At the r2SCAN level, NaVI<sub>3</sub> [R-3] shows a volume of 34 Å³ per atom.
According to r2SCAN, the (001) surface of TaNbMo [Fmm2] has a surface energy of 2.6 J/m².
According to r2SCAN, orthorhombic Ho<sub>2</sub>TiO<sub>5</sub> (remark: 4f moments left out) has a net magnetic moment of 0.0 μB per atom.
According to r2SCAN, BaGeN2 [Cmce] has a density of 5.96 g/cm³ and a cohesive energy of 4.56 eV/atom.
According to PBEsol, tetragonal PbTiO<sub>3</sub> [P4mm] (biaxial ε<sub>∥</sub> = +0.8%, (001) plane) (remark: doubtful) has a lattice constant c of 4.160 Å and a strain normal to the (001) plane of -2.314 %. Experiment gives unstrained PbTiO3 (P4mm) a = 3.904, c = 4.157 Å (295 K, experimental ambient value quoted from Joseph et al.).
According to PBEsol, rutile PtO<sub>2</sub> has a density of states within about 0.2 eV of the Fermi level of 0.510 states/eV per atom.
At the a calculation of effective masses (r²SCAN on HSE06's structure, without spin-orbit coupling) level, ZnGeAsP [I2<sub>1</sub>2<sub>1</sub>2<sub>1</sub>] shows a hole mass in the lightest direction of 0.34 mₑ, a hole mass in the heaviest direction of 0.40 mₑ, a holes' distance to the next band at their edge of 0.05 eV, an electrons' least distance to the next band, among the states near their edge of 0.05 eV, a holes' least distance to the next band, among the states near their edge of 0.01 eV and a mean mass of the heavier carrier in r2SCAN of 0.36 mₑ.
According to r2SCAN, Lu3RhPd2Sn3 [P-62m] has a net magnetic moment of 0.0 μB per atom.
At the r2SCAN level, LiMgPS<sub>4</sub> [I-4] shows a static dielectric constant of 6.
At the HSE06 level, NaNdO<sub>2</sub> [I4<sub>1</sub>/amd] (remark: 4f levels left out) shows a theoretical band gap of 5.0 eV.
At the PBE level, cubic TiH<sub>2</sub> shows a lowest optical phonon at the zone centre (negative if imaginary) of 1113 cm⁻¹.
At the PBEsol level, a neutral vacancy on the C sublattice (VC) in TaMoC<sub>2</sub> [P-6m2] (relative to the pure elements, supercell of 36 atoms) shows a formation energy of 1.3 eV.
At the r2SCAN level, TcAlB [Cmcm] shows a theoretical band gap of 0.0 eV.
At the HSE06@PBE level, KTaO<sub>3</sub> [Pm-3m] shows a theoretical band gap of 3.9 eV. As measured, it has a band gap of 3.55 eV (295 K, spectroscopic ellipsometry).
At the PBEsol level, Ba<sub>4</sub>Te<sub>3</sub>Se [Pm-3m] shows a formation energy of -1.8 eV per atom.
At the r²SCAN+rVV10 level, Na<sub>3</sub>Pd<sub>8</sub>Pb<sub>5</sub> [Pm-3m] shows a density of 10.95 g/cm³, a cohesive energy of 3.64 eV/atom and a states at Fermi level of 0.42 per eV per atom.